Calculated properties

crystal & symmetry & system & method & remark & result & experiment \\
\hline
ZnInPS & R3m & S vacancy (VS), at the chemical potential limit most favorable to the defect & r²SCAN with HSE06 band edges & further charges may be stable & formation energy with Fermi level in mid gap 1.26 eV & - \\
half-Heusler NbIrGe & F-43m & - & WC & - & mean electron effective mass 0.22 m_e & - \\
Bi6GeTe9I2 & P-3m1 & - & r²SCAN+rVV10 & - & bulk modulus 27 GPa & - \\
In3Al2N5 & I-4m2 & - & r²SCAN+D4 & - & calculated smallest direct gap 0.872 eV & Al0.40In0.60N (alloy, P63mc): optical gap 2.3 eV (film, 298 K, apparent gap, high residual carrier concentration, optical transmittance) \\
Ca2SnGeTe4 & P2/m & - & r2SCAN & - & lowest optical phonon at the zone centre (negative if imaginary) -28.40 cm⁻¹ & - \\
Ti6ZnGe3 & Cmcm & - & r2SCAN & - & largest spin moment within a sphere 0.82 μB & - \\
interface of Ga0.1875Al0.8125N with AlN, coherently strained to (0001)-oriented Ga0.1875Al0.8125N & - & - & HSE06 + SOC & - & electron barrier from the first layer into the second 0.370 eV; calculated first layer's gap 5.086 eV; calculated second layer's gap 5.531 eV & - \\
Fe3Pd & Fm-3m & - & r2SCAN & - & volume 13 Å³/atom & Fe3Pd (Pm-3m): volume 13.91 Å³/atom (diffraction) \\
Sc4Ni3Rh & Pmmm & - & r2SCAN & - & resistivity times mean free path along worst axis 10.7 ×10⁻¹⁶ Ω m² & - \\
RuVO4 & I41md & - & r2SCAN & - & largest atomic moment 0.92 μB; magnetisation 0.19 T; size of the spin polarisation at Fermi level 96 %; lead of parallel spins over the best other order -15 meV per magnetic atom & - \\
Mg2Cd2Te3Se & C2 & - & Boltzmann equation in r²SCAN+rVV10 & - & share of the lattice thermal conductivity that is tunnelling between modes at 300 K by the Boltzmann equation in r2SCAN 1.50 %; ratio of the best direction's lattice thermal conductivity to the worst's at 300 K by the Boltzmann equation in r2SCAN 1.10; lattice thermal conductivity in its worst direction at 300 K by the Boltzmann equation in r2SCAN 3.78 W/(m K); mean width of the phonons, as a share of their frequency, at 300 K by the Boltzmann equation in r2SCAN 1.50 %; mean lattice thermal conductivity at 300 K by the Boltzmann equation in r2SCAN 4.02 W/(m K) & - \\
Ca3Ag8Bi & R3m & - & r2SCAN & - & colour CIELAB (L*) 83; colour CIELAB (a*) 2; colour CIELAB (b*) 3; colour CIELAB (C*) 3 & - \\
HfZrS2Se2 & Cm & ε_[010] = +1%, uniaxial & rVV10 & - & energy relative to the unstrained cell 0.846 meV/atom; uniaxial stress, positive in tension 1.105 GPa & - \\
RbHfF5 & Cmce & - & r²SCAN shifted to the HSE06 gap & - & refractive index at 589 nm (along a) 1.54; refractive index at 589 nm (along b) 1.51; refractive index at 589 nm (along c) 1.51 & - \\
L21 Pd2MnAl & - & - & r2SCAN & - & shear modulus 41.1 GPa; Young's modulus 113 GPa; Poisson ratio 0.38; density 8.41 g/cm³; hydrostatic bulk modulus 155 GPa; universal anisotropy index 5.5 & - \\
Ag6SeSF2 & P1 & hole transport & HSE06 + SOC & - & Seebeck coefficient at 300 K (doping 1e+18 per cm³) 558 μV/K; Seebeck coefficient at 300 K (doping 1e+19 per cm³) 361 μV/K; Seebeck coefficient at 300 K (doping 1e+20 per cm³) 176 μV/K; Seebeck coefficient at 300 K (doping 1e+21 per cm³) 35 μV/K & - \\
Cs2CdHfS4 & Fddd & - & r²SCAN+rVV10 & - & mean Bader charge (Cs) 0.83 e; mean Bader charge (Cd) 0.80 e; mean Bader charge (Hf) 2.04 e; mean Bader charge (S) -1.13 e & - \\
Hg2F5 & P-1 & - & r2SCAN & - & hole mass (at 4° from [110]) 3.5 m_e; hole mass (at 19° from [1−11]) 7.1 m_e & - \\
C4H2Ag2O4 & P21/c & - & r²SCAN+rVV10 & - & bulk over shear modulus 2.65; longitudinal sound speed 3.65 km/s; transverse sound speed 1.83 km/s; mean sound speed 2.05 km/s; Debye temperature 277 K; minimum lattice thermal conductivity 0.84 W/(m K) & - \\
2H-tungsten diselenide & P63/mmc & vacancy–Ta defect pair (VSe–TaW) & HSE06 & - & binding energy (positive if they attract) (Ta_W(-1) + v_Se(0) → Ta_W–v_Se(-1)) 0.09 eV & - \\
Cs2Cu2CdBr6 & C2/m & - & r²SCAN+rVV10 & - & hole mass (along b) 0.97 m_e; hole mass (at 2° from [10−1]) 3.3 m_e; hole mass (at 22° from the normal to the ab plane) 14 m_e & - \\
C4H10Se & P21 & - & mTASK & - & hole mass (harmonic mean over directions) 5.831 m_e & - \\
LiAgF2 & P63/mmc & - & GW (G0W0@HSE06) & - & calculated smallest direct gap 5.347 eV & - \\
Fe2Si (diiron silicide) & P-3m1 & - & r²SCAN, with independent particles & - & film's extinction coefficient k at 193 nm 1.78; film's refractive index n at 193 nm 2.27; thickness for an optical density of 3 at 193 nm 58 nm & - \\